DFT results

In$_{2}$S$_{3}$(001) (I4$_{1}$/amd) covered by Ta$_{2}$AlC(0001) (P6$_{3}$/mmc); r2SCAN+rVV10; shortest distance across 2.48 Å; interface dipole 0.23 eV
Ca$_{8}$Hf$_{3}$GeO$_{16}$ (space group P2$_{1}$/m), ion: Mn2+; a hybrid's calculation of manganese's light (HSE06 ΔSCF on r2SCAN+U's structure, scaled to measurement); energy of Mn²⁺'s emission 1.79 eV
CuZnTe2 (space group P3m1); r2SCAN; density 5.981 g/cm³; mean distance to the nearest neighbour 2.575 Å; lattice constant a 4.173 Å; lattice constant c 7.071 Å; mean distance from the Te site to its 4 nearest neighbours 2.589 Å
Ba$_{2}$CuS$_{3}$ (space group Immm); r2SCAN+rVV10; quadrupole coupling size (Cu) 13.7 MHz; highest NQR line (Cu) 7.85 MHz
BaAu2Sn (space group R-3m), (11-20) surface, 11.9 Å film; MACE-MPA-0 (machine-learned potential); surface energy 0.5 J/m2
YOAt (space group P4/nmm); r2SCAN+rVV10 shifted to the HSE06 gap; refractive index at long wavelengths 2.26; electronic permittivity 5.11; refractive index at 589 nm 2.35; birefringence at long wavelengths 0.151; birefringence at 589 nm 0.182; Abbe number 19
Cs5AuBr4 (space group I4/mmm); HSE12; mean electron mass 0.49 m_e
Al$_{6}$Ge$_{5}$ (space group R-3c); r2SCAN; Frohlich coupling (hole) 0.20; Frohlich coupling (electron) 0.12
CdGaIBr$_{4}$ (space group C2/m); r2SCAN+rVV10; energy above hull 84 meV/atom; cohesive energy 2.50 eV/atom; density 3.73 g/cm³; formation energy with spin-orbit coupling -0.819 eV/atom
NaNi(SO$_{4}$)F·2H$_{2}$O (space group P2$_{1}$/m); r2SCAN+U; Curie Weiss temperature -34 K
Co$_{4}$Si$_{5}$ (space group P2$_{1}$/m); r2SCAN; nearest neighbours (Co–Si) 2.18 Å
silicon carbide (SiC) (space group P6$_{3}$mc); r2SCAN + spin-orbit coupling; valence spin splitting 0.00 meV; conduction spin splitting 0.00 meV
strontium metaniobate (SrNb$_{2}$O$_{6}$) (space group P6$_{3}$/mcm); HSE06; electronic permittivity 3.86; refractive index 1.97; birefringence 0.339; reflectance below the gap 0.106; electronic polarisability 15.2 Å³ per formula unit
CoScTe (space group F-43m); r2SCAN; calculated band gap 1.1 eV
Th$_{2}$Ni$_{2}$Te (space group C2/m); r2SCAN; electrons per atom (filled shells, Th 6d) 2.9; band centre from the Fermi level (filled shells, Th 6d) -2.68 eV; electrons per atom (filled shells, Th 5f) 0.5; band centre from the Fermi level (filled shells, Th 5f) -2.09 eV; electrons per atom (filled shells, Ni 3d) 8.8; band centre from the Fermi level (filled shells, Ni 3d) -2.22 eV
C$_{14}$H$_{26}$CdN$_{2}$O$_{12}$ (space group P-1); r2SCAN+rVV10; bulk over shear modulus 2.40; longitudinal sound speed 3.99 km/s; transverse sound speed 2.07 km/s; mean sound speed 2.31 km/s; Debye temperature 332 K; minimum lattice thermal conductivity 1.1 W/(m K)
T′-La438, P$_{Ni}$ center (site 2 of 2), sublattice concentration 1/6; PBEsol (remark: doubtful); substitution energy 0.2 eV
Y$_{4}$CoCr$_{3}$O$_{12}$ (space group P-1); r2SCAN+U; mean Bader basin volume (Y) 11.8 Å³; mean Bader basin volume (Co) 7.3 Å³; mean Bader basin volume (Cr) 7.4 Å³; mean Bader basin volume (O) 11.6 Å³
C$_{6}$H$_{9}$NO$_{6}$ (space group Cc); r2SCAN+rVV10; nearest neighbours (H–N) 1.04 Å; nearest neighbours (H–O) 1.04 Å; nearest neighbours (C–H) 1.09 Å; nearest neighbours (C–O) 1.22 Å
TiIrZn (space group Cmcm); r2SCAN; shear modulus 77.6 GPa; Young's modulus 204 GPa; Poisson ratio 0.32; density 11.2 g/cm³; hydrostatic bulk modulus 182 GPa; universal anisotropy index 0.35
Li$_{2}$HgGeS$_{3}$Se (space group Cc); r2SCAN; energy of formation -0.8 eV/atom
Zn2MnTaO6 (space group P1); r2SCAN+U; distance to the next valence band of its spin 0.65 eV
CaYPd$_{2}$Si$_{4}$ (space group Amm2); r2SCAN; plasma frequency 4.99 eV; rms Fermi velocity 7.38 ×10⁵ m/s; resistivity times mean free path 15.0 ×10⁻¹⁶ Ω m²; lowest plasma frequency 3.68 eV; highest plasma frequency 5.91 eV; resistivity times mean free path along best axis 10.4 ×10⁻¹⁶ Ω m²
Pb$_{5}$Se$_{3}$Te$_{2}$ (space group C2/m); PBEsol; volume 30 Å³/atom